Calculations on Mg6Ni [No. 2] with r2SCAN yield a cell volume per atom of 19.6 Å3/atom.
With r2SCAN, we obtain for Ni9GaSi2 [P4/mmm] a cell volume per atom of 10.6 Å3/atom.
Calculations on Zr2Fe3W [No. 166] with r2SCAN yield a cell volume per atom of 15.8 Å3/atom.
With rev-vdW-DF2, we obtain for tin monoselenide (SnSe) [No. 42] (at 4 gigapascals) a cell volume per atom of 26.0 Å3/atom. Measurements on SnSe (Fm-3m) at ambient pressure find a volume of 27.27 Å³/atom (diffraction).
With vdW-DF-C09, we obtain for Sr2IrH5 [No. 107] a cell volume per atom of 13.4 Å3/atom.
With r2SCAN, we obtain for Cs2Na2HgP2 [No. 166] a cell volume per atom of 36.0 Å3/atom.
Calculations on InGaO3 [No. 36] with MACE-MPA-0+D3(BJ) (machine-learned potential) yield a cell volume per atom of 12.8 Å3/atom. Measurements on InGaO3 (P63/mmc) find a volume of 11.42 Å³/atom (diffraction).
Calculations on Eu2NbVO6 [No. 14] with r²SCAN+U yield a cell volume per atom of 12.4 Å3/atom.
Calculations on YInSe2 [R3m] with SevenNet-l3i5 (machine-learned potential) yield a cell volume per atom of 29.8 Å3/atom.
With r²SCAN+rVV10, we obtain for NbSeCl3 [No. 13] a cell volume per atom of 24.8 Å3/atom. Experimentally, it has a volume of 25.03 Å³/atom (293 K, diffraction).
With PBEsol, we obtain for Fe3PdO [No. 221] a cell volume per atom of 11.1 Å3/atom.
Calculations on La2Ir3PdAs4 [No. 115] with r2SCAN yield a cell volume per atom of 19.0 Å3/atom.
Calculations on VAl2F4 [No. 139] with r2SCAN yield a cell volume per atom of 17.6 Å3/atom.
With HSE06, we obtain for Ge7Si5 [No. 157] a cell volume per atom of 21.6 Å3/atom.
With r²SCAN+U, we obtain for Cu3TiO4 [No. 14] a cell volume per atom of 11.4 Å3/atom.
With r2SCAN, we obtain for Mg2RuSi [No. 194] a cell volume per atom of 16.8 Å3/atom.
With r2SCAN, we obtain for TaNiAs [No. 62] a cell volume per atom of 14.0 Å3/atom.
Calculations on germanium monoxide (GeO) [No. 57] with r²SCAN+rVV10 yield a cell volume per atom of 14.8 Å3/atom.
Calculations on RbBaCl3 [No. 148] with r2SCAN yield a cell volume per atom of 39.5 Å3/atom.
Calculations on W2Sb [No. 139] with r2SCAN yield a cell volume per atom of 21.9 Å3/atom.
With MACE-MPA-0 (machine-learned potential), we obtain for Y6BiO12 [No. 148] (-2.4% uniaxial deformation along [0001]) a cell volume per atom of 14.2 Å3/atom.
With r2SCAN, we obtain for Y2FeRu5B2 [P4/mbm] a cell volume per atom of 13.9 Å3/atom.
With r2SCAN, we obtain for Mo2Cr3Fe [No. 166] (-3% uniaxial deformation along [11-20]) a cell volume per atom of 12.5 Å3/atom.
With HSE06, we obtain for HgAl2Se2 [R-3m] a cell volume per atom of 29.9 Å3/atom.
With r2SCAN, we obtain for Cu2SnTe3 [No. 44] (at 2 gigapascals) a cell volume per atom of 27.7 Å3/atom.
With MACE-MPA-0 (machine-learned potential), we obtain for ZrGeO4 [I41/amd] a cell volume per atom of 12.2 Å3/atom. Experiment gives ZrGeO4 (I41/a) a volume of 10.41 Å³/atom (diffraction).
With MACE-MPA-0 (machine-learned potential), we obtain for Sr3FeSn2O9 [No. 164] a cell volume per atom of 13.4 Å3/atom.
Calculations on C36H22F10 [No. 2] with r²SCAN+rVV10 yield a cell volume per atom of 9.8 Å3/atom.
Calculations on a random substitutional alloy of V0.5Cr0.5B2 [No. 191] with r2SCAN yield a cell volume per atom of 7.8 Å3/atom.
Calculations on Ba3OsO6 [No. 2] with r2SCAN yield a cell volume per atom of 16.8 Å3/atom.
Calculations on Cd2Zn3S3Se2 [No. 160] (+0.8% uniaxial deformation along [0001]) with SevenNet-l3i5 (machine-learned potential) yield a cell volume per atom of 24.0 Å3/atom.
Calculations on NbZn [P4/mmm] with r2SCAN yield a cell volume per atom of 15.9 Å3/atom.